Calculated properties

Calculations on orthorhombic perovskite GaGdO3 with DFT (r2SCAN) yield a shear modulus of 91 GPa and a Young's modulus E of 235 GPa. With r2SCAN+rVV10, we obtain for LiRbSe (P4/nmm, No. 129) a pressure coefficient of the mean refractive index of 10.29 10⁻³ per GPa, a maximum stress-optic coefficient of 15.8 per TPa, a maximum M_2 (longitudinal acoustic mode) of 6.68 10⁻¹⁵ s³/kg and a highest value of the Brillouin figure n⁷p²/(ρv) of 176 10⁻⁹ m² s/kg. With DFT (r2SCAN), we obtain for V3Nb3O13 (Cm, No. 8) a highest magnetic moment on any atom of 1.18 μ_B, a μ_0M of 0.00 T and an energy advantage of parallel spin alignment over the best alternative arrangement of -11 meV per magnetic atom. Calculations on TlLiTeO3 (R3m, No. 160) with hybrid DFT (HSE06) yield a computed min. direct gap of 4.01 eV. With linear response in PBEsol, we obtain for NaB6 (Pm-3m, No. 221) an electron-phonon coupling parameter λ_el-ph of 0.24. With r2SCAN+rVV10, we obtain for 4H-SiC an ω_max(Γ) without LO-TO splitting of 931 cm^-1, a frequency of the most intense IR-active mode of 803 cm^-1, a ratio of strongest-line to total infrared intensity (I_max/I_tot) of 65 %, an integrated intensity of the strongest infrared band of 1690 km/mol per formula unit and a volume-normalized sum of all IR mode intensities of 126.01 km/mol per Å³. Experiment gives SiC (3C (zinc blende), F-43m) a highest zone-centre phonon of 797.5 cm⁻¹ (292 K, FTIR reflectance). With DFT (LDA), we obtain for body-centered cubic Li a DOS within ~0.2 eV of E_F of 0.475 states/eV per atom, a mean Fermi speed of 8.249 10⁵ m/s, a direction-averaged ω_p of 6.857 eV and a ⟨ρλ⟩ (orientational average) of 8.947 10⁻¹⁶ Ω m². When Li (Im-3m) is measured, the plasma energy is 6.4 eV (by fitting optical data). With r2SCAN+rVV10, we obtain for PbBrCl3 (C2/m, No. 12) a heat of formation of -0.90 eV/atom. With PET-OMAD-S+D3(BJ) (machine-learned potential), we obtain for a sheet of Zn2AsBr (two layers, turned 180°, Br over Br) an adhesion energy between the two layers of 0.371 J/m2. With DFT-PBE, we obtain for LaRu4B4 (P42/n) a net magnetic moment μ of 0.00 μ_B/atom. With r2SCAN+U, we obtain for TiIn2CuO6 (Pmmn, No. 59) a highest magnetic moment on any atom of 0.66 μ_B, a μ_0M of 0.00 T and an energy advantage of parallel spin alignment over the best alternative arrangement of -7 meV per magnetic atom. With DFT-PBEsol, we obtain for a neutral In vacancy (site 3 of 5) in In5Al3P8 (R3m) (48-atom cell) (remark: doubtful: the moment doesn't fit the electron count, so bands are partly filled on this k-mesh) a total spin magnetic moment of the cell of 0.553 μ_B and a largest local magnetic moment (spin contribution) of 0.090 μ_B. Calculations on GeH2(OMe)(NH2), 200 °C with B3LYP-D3(BJ) saddle energies with OrbMol vibrations in transition-state theory yield a log₁₀ S (selectivity for oxide) of 7.10. With r2SCAN+rVV10, we obtain for 1T-TiSeS a heat of formation of -1.41 eV/atom. With r2SCAN+rVV10, we obtain for NbSr2O4 (Cmce, No. 64) a highest magnetic moment on any atom of 0.30 μ_B, a μ_0M of 0.00 T, an abs((N_↑ − N_↓)/(N_↑ + N_↓)) at E_F of 0.0 % and an energy advantage of parallel spin alignment over the best alternative arrangement of -8 meV per magnetic atom. Calculations on HfNiGe (F-43m) (on the lattice of TiNiGe) with DFT-PBE yield a net magnetic moment μ of 0.00 μ_B/atom.